Calculations on trigonal Bi2NiPd (P-3m1) with r²SCAN yield a width of the hyperbolic frequency range of 0.00 eV and an average interband ε₂ between 800 and 2500 nm of 46.
With r²SCAN, we obtain for orthorhombic Ag2HgS2Se2Sn (Fmm2) a formation energy of -0.30 eV per atom.
Calculations on triclinic C7H10ClN3O3S (P-1) with r2SCAN + spin-orbit coupling yield a valence-band spin splitting of 0.00 meV, a valence-band spin-splitting constant of 0.00 eV Å, a conduction-band spin splitting of 0.00 meV and a spin-splitting strength α in the conduction band of 0.00 eV Å.
Calculations on Ag3Mg2F7 (I4/mmm) with r²SCAN yield a ratio of bulk to shear moduli (K/G) of 4.81, a v_l of 4.43 km/s, a transverse speed of sound of 1.79 km/s, a mean sound velocity v_m of 2.02 km/s, a Debye temperature θ_D of 258 K and a minimal lattice thermal conductivity (k_min) of 0.82 W/(m K).
With r2SCAN with HSE06 band edges, we obtain for chlorine replacing oxygen (Cl_O) in monoclinic Ca2O8Ti3 (C2/m) (most favourable growth environment for this defect, position 4i, (x, y, z) = (0.4, 0, 0.55)) (remark: further charges may be stable) a ΔH_f (E_F = E_VBM + E_g/2) of -0.47 eV.
Calculations on Fm-3m NaI(100) on Fm-3m BaS(100) with r2SCAN+rVV10 yield a work of separation W_sep of 0.561 J/m^2, a minimum distance across the interface d_min of 2.95 angstrom and an interface dipole Δ of 1.27 eV.
Calculations on the tetragonal B2Nb3 (201) surface (P4/mbm) with r²SCAN (remark: on (201), with the saddle 0.79 eV below the gas) yield an energy barrier for dissociating gaseous H2O on the surface (r²SCAN) of 0.00 eV.
With r²SCAN, we obtain for orthorhombic B3PdW3 (Cmcm) a K_0 of 323 GPa.
Calculations on TlTiVCl6 (C2/c) with r2SCAN+U+rVV10 yield a mean Bader charge on thallium atoms of 0.80 e, a mean Bader charge on titanium atoms of 1.93 e, a mean Bader charge on vanadium atoms of 1.46 e and a mean Bader charge on chlorine atoms of -0.70 e.
Calculations on CuNbCO5 (C2/m) (no spin) with r2SCAN+rVV10 yield a formation energy of -1.81 eV per atom.
With r2SCAN+rVV10, we obtain for the 119Sn Mössbauer spectrum of InSnBi2 (Fm-3m) a Sn isomer shift relative to CaSnO3 or SnO2 of 3.00 mm/s and a quadrupolar splitting for Sn of 0.00 mm/s.
With r2SCAN+rVV10, we obtain for rhombohedral BrHTeZr (R3m) a number of electrons in occupied 5p states per Te atom of 4.3, an occupied Te 5p band center relative to the valence band maximum of -1.90 eV, a number of electrons in occupied 4p states per Br atom of 5.3 and an occupied Br 4p band center relative to the valence band maximum of -4.19 eV.
Calculations on La2SnGe2 (P4/mbm) with r²SCAN yield a K_0 of 65 GPa.
Calculations on cubic Mn23Tb6 (Fm-3m) with r²SCAN yield a shear modulus μ of 58.2 GPa, a Young modulus of 135 GPa, a lateral contraction ratio ν of 0.16, a density of 7.09 g cm⁻³, an incompressibility K of 67.2 GPa and an A^U of 0.00.
Calculations on cadmium on the silver site (Cd_Ag) in monoclinic AgCdInS3 (Cm) (defect formation energy minimized over growth conditions) with r2SCAN+rVV10 with HSE06 band edges yield a formation energy at the VBM for charge state +1 of -0.47 eV and a formation energy at the VBM for charge state 0 of 0.76 eV.
Calculations on 1T-TaS2 (P-3m1) (+1.2% biaxial strain in the (0001) plane) with rVV10 (remark: without LO-TO splitting) yield a top zone-centre optical mode of 355 cm⁻¹. In the lab, unstrained TaS2 (2H, P63/mmc) shows a highest zone-centre phonon of 400 cm⁻¹ (Raman spectroscopy).
With r2SCAN with HSE06 band edges, we obtain for a barium vacancy (V_Ba) in monoclinic AlBaNbO5 (C2/c) (defect formation energy minimized over growth conditions) a ΔH_f (E_F = E_VBM + E_g/2) of 1.63 eV.
Calculations on electron carriers in orthorhombic CaMoO6Sr2 (Pmmn) with HSE06 + spin-orbit coupling yield a max. power factor/τ (Seebeck magnitude ≥ 100 μV/K, T = 300 K) of 15 ×10¹⁰ W/(m K² s).
With r2SCAN (on a learned potential's structures, which DFT didn't relax again where its forces were small, with any size correction from that potential's own relaxations), we obtain for cubic K2LaO10Sb3 (P23) (ion: K, by: vacancy, directions: 1) a diffusion barrier of potassium vacancies along the easiest route of 6.38 eV.
With HSE06, we obtain for orthorhombic S2Sc2Se (Immm) a calculated band gap E_g of 2.14 eV.
With r²SCAN, we obtain for orthorhombic InSi3Sr4 (Pmm2) a real part of the dielectric function at 633 nm of 9.2 and an imaginary part of the dielectric function at 633 nm of 11.
Calculations on Gd3YO6 (R-3) with r²SCAN yield a formation energy of -3.74 eV per atom.
With r2SCAN+rVV10, we obtain for AgInSe2 (Pna21) a polar well depth ΔE per atom (upper bound) of 43.3 meV/atom and an excess energy of the non-polar reference phase over the polar crystal of 43.3 meV/atom.
With r²SCAN, we obtain for MoP2 (Cmc21) (-0.75% uniaxial strain along [100]) a V/N of 14.7 Å³ per atom.